First-principles data

At the PBE0@PBE level, Sb2STe2 in Cm (at 3 GPa) shows a calculated band gap of 1.0 eV. According to HSE06 + spin-orbit coupling, Cu2ZnSnS4 in P-42c has a undoped conductivity over relaxation time (900 K) of 0.0023 ×10¹⁸ per Ω m s. At the DFT (r2SCAN) level, cubic Sr$_{12}$MgZn$_6$ in Im$\bar{3}$ shows a magnetisation of 0.016 T and a spin polarisation at Fermi level of -24 %. At the r2SCAN+rVV10 level, monoclinic Na(H$_3$PO$_4$)(HSO$_4$) in P2$_1$ shows a layer thickness between outermost nuclei of 9.28 Å, a layer spacing in the crystal of 8.43 Å and a shortest contact between layers of 1.58 Å. As measured, GaN (P63mc) has a thermal conductivity of 2 W/(cm K) (single crystal, 1e+18 carriers per cm³, in the basal plane, 298 K, n-type, laser flash) and a thermal conductivity of 2 W/(cm K) (single crystal, 1e+18 carriers per cm³, along c, 298 K, n-type, laser flash). As measured, unstrained GaN (P63mc) has an electronic permittivity of 5.3 and a thermal conductivity of 230 W/(m K) (295 K). According to DFT (r2SCAN), wurtzite GaN in P63mc (+2% biaxial strain in the (11-20) plane) has a lowest optical phonon at the zone centre (negative if imaginary) of 141.4 cm⁻¹, a mean electronic relative permittivity of 5.584, a mean lattice thermal conductivity at 300 K of 179.7 W/(m K), a lattice thermal conductivity across the c axis at 300 K of 183.7 W/(m K), a lattice thermal conductivity along the c axis at 300 K of 171.8 W/(m K) and a mean lattice thermal conductivity at 300 K with a single isotope of each element of 239.3 W/(m K). According to DFT (r2SCAN), monoclinic Au$_3$BiSe$_4$ in C2/m has a volume of 24 Å³/atom. According to r2SCAN+rVV10, triclinic HgPSe$_2$S in P$\bar{1}$ has a mean Bader charge (Hg) of 0.47 e, a mean Bader charge (P) of 0.89 e, a mean Bader charge (Se) of -0.26 e and a mean Bader charge (S) of -0.83 e. At the r2SCAN+U shifted to the HSE06 gap level, rhombohedral KFe(CO$_3$)$_2$ in R$\bar{3}$ shows an onset of direct absorption at 1 per μm of 3.67 eV, a calculated onset above band gap of 0.13 eV, an onset of direct absorption at 10 per μm of 3.81 eV, a direct absorption at 589 nm of 0.00 per μm and an efficiency of an ideal solar cell 0.5 μm thick by direct absorption of 0.6 %.